Within r²SCAN, Ni2Cs2O3 (C2/m, No. 12) is found to have an enthalpy of formation of -1.08 eV/atom.
Within HSE06 + SOC, p-type carriers in BiSr3N (Pm-3m, No. 221) is found to have a thermopower at 600 K for a doping level of 1e+18 cm⁻³ of 411 uV/K, a thermopower at 600 K for a doping level of 1e+19 cm⁻³ of 225 uV/K and a thermopower at 600 K for a doping level of 1e+20 cm⁻³ of 87 uV/K.
Re6Eu4O19 (I23, No. 197) was studied in r²SCAN, where its magnitude of the Eu spin magnetic moment with spin-orbit coupling equals 6.31 μB and its net spin moment with SOC equals 25.70 μB per formula unit.
BaSr2Ag2 (P4/mbm) was studied in r²SCAN, where its electronic density of states at the Fermi level N(EF) equals 0.56 per eV per atom.
Within HSE06, the point defect V_{P} in C2H10N2O6P2Zn2 (P21/c, No. 14) is found to have an E(2+/+) - E_VBM of 0.92 eV, an E_CBM - E(2+/+) of 6.17 eV, an E(+/0) - E_VBM of 0.94 eV, a donor ionization energy (+/0) of 6.15 eV, an acceptor ionization energy (0/-) of 2.99 eV and an E_CBM - E(0/-) of 4.11 eV.
ZnCuRb2F6 (I4/mmm, No. 139) was studied in HSE06, where its max abs(m) in Cu atomic spheres equals 0.82 μB.
Within HSE06, the Li_{Be}-Li_{Be} complex in wurtzite BeO is found to have a total magnetic moment in charge state -1 of 1 μB and a total magnetic moment in charge state -2 of 0 μB.
Within r²SCAN, Nb2TaTi4 (P-1, No. 2) is found to have a magnitude of the Nb quadrupole coupling constant of 30.2 MHz and a position of the highest-frequency peak in the niobium NQR spectrum of 4.92 MHz.
BiSrCs (P4/nmm, No. 129) (temperature: 300) was studied in r²SCAN, where its r2SCAN BTE lattice thermal conductivity along c at 300 K equals 0.49 W/mK.
Within DD-RSH-CAM, the point defect In_{Ti} in rutile TiO2 (remark: further charges may be stable) is found to have an acceptor ionization energy (0/-) of 0.86 eV and an E_CBM - E(0/-) of 3.21 eV.
FeMnLiF6(10-10) (P321, No. 150) (half a plane of F termination above half a plane of F and F) was studied in r2SCAN+U, where its local moment on the manganese atoms nearest the surface equals 4.10 μB and its local moment on the iron atoms nearest the surface equals 3.97 μB.
In4Ge (C2/m) was studied in r²SCAN, where its ε″ (interband, 3 eV) equals 8.2 and its ε″ (interband, 5 eV) equals 1.3.
Li3BN2 (P21/c, No. 14) (at T = 300 K) was studied in r²SCAN, where its κL along a in a single 100 nm grain equals 2.6 W/mK, its b-axis lattice thermal conductivity of a single 100 nm grain equals 1.9 W/mK and its lattice contribution to the thermal conductivity along c within one grain of size 100 nm equals 2.5 W/mK.
Hf5Ge2Si2 (Cmce) was studied in r²SCAN, where its plasma energy equals 2.72 eV, its root mean square (RMS) electron velocity on the Fermi surface equals 3.00 ×10⁵ m/s, its figure of merit ρ0λ equals 21.3 ×10⁻¹⁶ Ω m², its minimum plasma energy ħω_p equals 2.50 eV, its plasma frequency along the direction where it is highest equals 2.93 eV and its resistivity–mean free path product along the best axis equals 18.3 ×10⁻¹⁶ Ω m².
Within r2SCAN+rVV10 with HSE06 band edges, the point defect V_{I} in FeOCl-type TiNI (Δμ from equilibrium with the host's decomposition products) is found to have a defect formation energy at mid-gap of 0.53 eV.
Within r2SCAN and r2SCAN+rVV10, LaKTe2 (R-3m, No. 166) is found to have a highest polar LO phonon frequency of 165 cm^-1.
Al4Pt2Co (R-3m, No. 166) (+2.4% (0001) biaxial strain) was studied in r²SCAN, where its lowest zone-center optical phonon frequency (negative if imaginary) equals 75.39 cm^-1.
Pmc21 InGaN2(010) [wurtzite (10-10)] on R-3m NaLuS2(10-14) was studied in r2SCAN+rVV10, where its ideal work of separation (W_sep) equals 0.963 J/m^2, its d_min (film–substrate) equals 2.25 Å and its interfacial dipole equals 0.394 eV.
AlRh2La2 (C2/c, No. 15) was studied in r²SCAN, where its ħω_p (intraband, unscreened) equals 2.34 eV, its minimum unscreened plasma energy over polarizations equals 2.09 eV, its lowest plasmon frequency equals 11.72 eV, its opaque-surface solar absorptance α_sol equals 43 %, its visible transmittance T_vis at a film thickness of 10 nm equals 24 % and its energy width ΔE of the hyperbolic window equals 0.00 eV.
Within r²SCAN, NbSi (P213, No. 198) is found to have an enthalpy of formation of -0.48 eV/atom.
CrMgO3 (P-1, No. 2) was studied in r2SCAN+U and HSE06, where its band center of the strongest IR absorption equals 530 cm^-1, its maximum IR mode intensity equals 888 km/mol, its ΣI_IR equals 5067 km/mol and its highest polar LO phonon frequency equals 805 cm^-1.
Ca4Ti3SnSi4O20 (P-1) was studied in r²SCAN, where its K0 equals 132 GPa.
Cu2VTiGe4 (P4mm, No. 99) was studied in GGA-PBEsol, where its room-temperature resistivity equals 33.7 μΩ cm.
Mn2Mg3O8 (Cmce, No. 64) was studied in r2SCAN+U, where its K0 equals 122 GPa.
Within PET-OMAD-S (machine-learned potential), PbSi6CGe6 (Cm, No. 8) (+0.5% (001) biaxial strain) is found to have a strain energy per atom of 0.467 meV per atom and a ⟨σ∥⟩ (tension positive) of 0.741 GPa.
The Mössbauer signal from 119Sn nuclei in SnIrTi (Pnma, No. 62) was studied in r²SCAN, where its Sn isomer shift relative to CaSnO3 or SnO2 equals 1.56 mm/s, its Sn quadrupole splitting equals -0.47 mm/s, its tin electric field gradient (Vzz) equals 5.50 ×10²¹ V/m² and its Sn quadrupolar asymmetry parameter ηQ equals 0.49.
Within GW (G0W0@r2SCAN), Ca5AsP7 (Cm, No. 8) is found to have a computed band-gap energy of 2.08 eV.
ordered InAs0.25P0.75 (Cm, No. 8) (using the In4SbP3 cell parameters) was studied in r²SCAN, where its lowest zone-center optical phonon frequency (negative if imaginary) equals 52.92 cm^-1.
Within BEEF-vdW, SnO2 (P42/nmc, No. 137) is found to have a V/N of 12.1 A^3/atom. When SnO2 (P42/mnm) is measured, the volume is 11.92 Å³/atom (diffraction).
Within r2SCAN+rVV10, InYbBa3S6 (R-3c, No. 167) is found to have an opposite-spin valence band edge below the VBM of 0.05 eV and a fully spin-polarised energy range at the bottom of the conduction band of 2.82 eV.
Al2Cu4TiMg (P4/mmm, No. 123) was studied in r²SCAN, where its ⟨V_Bader⟩(Mg) equals 5.3 Å³, its ⟨V_Bader⟩(Ti) equals 10.0 Å³, its ⟨V_Bader⟩(Cu) equals 18.3 Å³ and its ⟨V_Bader⟩(Al) equals 10.2 Å³.
NaLiCdO2 (P3m1) was studied in r²SCAN, where its V/N equals 12.3 A^3/atom.